crystal, space group, system, measured, theory, remark, cell volume per atom [Å³ per atom]
C10H12N6O4S2, P-1, -, -, r2SCAN+rVV10, -, 10.0
AlTiSe3, P21/m, -, -, HSE06+D3, -, 21.9
Fe2RhAu, I4/mmm, -, -, DFT (r2SCAN), -, 14.0
Sr2MnO2Cl2, I4/mmm, +1.6% [001] uniaxial strain, -, DFT (r2SCAN), -, 18.9
Ba2Fe3O8, P-1, -, -, r2SCAN+U, -, 14.1
TaNbNi2Si2, Pmn21, at 12 GPa, -, DFT (r2SCAN), -, 12.7
K2TlInI4, P2/m, -, -, DFT (r2SCAN), -, 44.2
1T-VSe2, P-3m1, at 0.5 GPa, -, rVV10, -, 20.5
K3Mg2ZnF9, P-3m1, -, -, DFT (r2SCAN), -, 12.8
LaLuS2, P4/mmm, -, -, rev-vdW-DF2, -, 22.4
Zr3Ni3Ge2Si, P-62m, -, -, DFT (r2SCAN), -, 15.3
Tl2SnF2Cl4, C2/m, "(001) biaxial strain, ε = +2%", -, r2SCAN+rVV10, -, 24.6
MgSi2O5, Pbam, -, -, DFT (r2SCAN), -, 8.7
beta-Ga2O3, -, -2.4% [100] uniaxial strain, "unstrained Ga2O3 (C2/m): volume 10.44 Å³/atom (273 K, diffraction)", PET-MAD-S 1.6 (machine-learned potential), -, 10.4
MgScInZn, Pmmm, -, -, PET-OMat-S (machine-learned potential), -, 20.4
Sn5STe4, Imm2, pressurized to 2 GPa, -, DFT (PBEsol), -, 28.8
TiF, R-3m, "(0001) biaxial strain, ε = +2%", -, HSE06+D3(BJ), -, 12.8
Ca2ZrFeO6, Fm-3m, -, -, MS-B86bl, doubtful, 12.0
LN-type ZnTiO3, -, "(0001) biaxial strain, ε = +3%", -, DFT (r2SCAN), -, 10.6
Ruddlesden-Popper Ba4Zr3S10, I4/mmm, -1.5% [110] uniaxial strain, -, DFT (r2SCAN), -, 26.4
Ag5In, Amm2, -, -, DFT (r2SCAN), -, 18.1
Cs3Rb3Cl2Br4, C2, -, -, MACE-MPA-0 (machine-learned potential), -, 44.2
HgMg5S3Se3, P3m1, -, -, SCAN+rVV10, -, 24.6
C10H10AuN2S8, P-1, -, "volume 13.30 Å³/atom (150 K, diffraction)", r2SCAN+D3(BJ), -, 13.2